formula & space group & case & functional & result & observed \\
\hline
Li$_{2}$Cd$_{3}$SiAs$_{4}$ & I-42m & - & HSE06 & calculated lowest direct bandgap 0.66 eV & - \\
cubic KTaO$_{3}$ & - & under uniaxial strain of -3% in the [001] direction & HSE06@PBE & calculated band gap E$_{g}$ 3.91 eV & unstrained KTaO3 (Pm-3m): band gap 3.55 eV (295 K, spectroscopic ellipsometry) \\
Hf$_{2}$V$_{2}$GeSi & P4mm & - & PBE & average DOS within approximately ±0.4 eV of the Fermi level 0.483 states/eV per atom & - \\
NaAgNb2O6 & R3 & - & r2SCAN & total magnetic moment per atom 0.00 Bohr magnetons per atom & - \\